Computed values

The neutral As vacancy in ThCr2Si2-type BaRu$_2$As$_2$ (I4/mmm, tetragonal) (in the arsenic-rich limit) was studied in r²SCAN, where its formation energy before relaxation equals 4.98 eV and its total moment difference (final − initial) equals 0.0 Bohr magnetons. Within r2SCAN + SOC, orthorhombic Sn(AsO$_4$)F (Pnma, orthorhombic) is found to have an energy separation of the spin-split valence bands of 0.00 meV, a valence-band linear Rashba/Dresselhaus spin-splitting coefficient of 0.00 eV Å, a spin-splitting energy ΔE (CB) of 0.00 meV and a conduction-band spin-splitting coefficient α of 0.00 eV Å. Within SevenNet-0 (machine-learned potential), CuHg2InSe4 (I-4) is found to have a lowest ω$_{opt}$(Γ) (< 0 if imaginary) of 25.05 cm⁻¹. tetragonal Ga$_5$PSb$_4$ (I-4, tetragonal) was studied in r²SCAN, where its volume equals 27 Å³/atom. tetragonal In$_3$P$_2$Sb (P-4m2, tetragonal) was studied in HSE06, where its ρ$_{calc}$ equals 5.119 g/cm3, its average nearest-neighbor distance equals 2.633 Å, its lattice parameter along the a axis equals 4.328 Å, its c lattice constant equals 18.30 Å and its mean bond length between the In site and its 4 nearest neighbours equals 2.650 Å. rhombohedral Sc$_2$BiSe (R-3m, rhombohedral) was studied in PBEsol, where its ρ$_{calc}$ equals 6.915 g/cm3, its average nearest-neighbor distance equals 2.779 Å, its lattice parameter along the a axis equals 3.963 Å, its c lattice constant equals 20.01 Å and its mean bond length between the Sc site and its 6 nearest neighbours equals 2.836 Å. Within AM05, Heusler ScCu$_2$Ga is found to have a density of states within about 0.2 eV of the Fermi energy of 0.342 states/eV per atom and a mean Fermi speed of 6.105 10⁵ m/s. tetragonal SrHfN$_2$ (P4/nmm, tetragonal) was studied in r²SCAN, where its vibrational contribution to the free energy at 50 K equals 56 meV/atom, its vibrational contribution to the free energy at 100 K equals 53 meV/atom, its vibrational contribution to the free energy at 200 K equals 40 meV/atom, its vibrational contribution to the free energy at 298 K equals 18 meV/atom, its vibrational contribution to the free energy at 600 K equals -88 meV/atom and its vibrational contribution to the free energy at 1000 K equals -284 meV/atom. The Ge-Zr pair (Ge$_{La}$–Zr$_{La}$) in hexagonal lanthanum oxide (P-3m1, trigonal) was studied in r²SCAN (remark: the host may rearrange around Ge_La–Zr_La(+3)), where its (3+/2+) defect level above the top of the valence band equals -0.24 eV. Within HSE06, tetragonal RbMnSb (P4/nmm, tetragonal) is found to have a calculated lowest direct bandgap of 1.642 eV and a largest atomic spin magnetic moment of 4.314 Bohr magnetons. In the lab, it shows an ordered moment of 4.22 μB (powder, for Mn, 9.9 K, neutron diffraction). Within r2SCAN with HSE06 band edges, a substitutional S impurity at the O site in bixbyite indium oxide (Ia-3, cubic) (remark: further charges may be stable) is found to have a zero-phonon energy for electron capture at a centre of charge +1 of 1.46 eV, an E$_{rel}$ (e⁻ capture at q = +1) of 1.04 eV, a mean energy of the phonons coupled to electron capture by a center of charge +1 of 48 meV, a lower bound on the electron–phonon coupling strength (Huang–Rhys S) for electron capture at defect charge +1 of 21.6 and a classical barrier for electron capture by multiphonon emission at a center of charge +1 of 0.04 eV. cubic Rb$_2$LiGaF$_6$ (Fm-3m, cubic) was studied in PBEsol, where its Poisson's ratio (Hill) equals 0.319. Within r²SCAN, HfTi2AlC (P4/mmm) is found to have an interband part of Im ε(ω) at a photon energy of 0.5 eV of 21, an interband part of Im ε(ω) at a photon energy of 0.75 eV of 19, an interband part of Im ε(ω) at a photon energy of 1 eV of 18, an interband part of Im ε(ω) at a photon energy of 1.25 eV of 16, an interband part of Im ε(ω) at a photon energy of 1.5 eV of 13 and an interband part of Im ε(ω) at a photon energy of 2 eV of 20. Within r²SCAN, the tetragonal RhPdZnGa(1 1 0) surface (P4mm, tetragonal) (8.6 Å thick layer) is found to have a density of states within about 0.2 eV of the Fermi energy of 0.335 states/eV per atom. Within r²SCAN, triclinic Ca$_2$AlTiSi$_2$O$_9$F (P1, triclinic) is found to have a bandgap pressure coefficient α$_P$ of 20.4 meV/GPa, a calculated volume deformation potential of the band gap a$_V$ of -2.59 eV, a calculated change in the smallest direct energy gap per unit volumetric strain of -2.70 eV and a bulk modulus (K) of 127 GPa. orthorhombic Zr$_2$MgN (Cmcm, orthorhombic) was studied in MACE-MPA-0 (machine-learned potential), where its lowest ω$_{opt}$(Γ) (< 0 if imaginary) equals 52.54 cm⁻¹.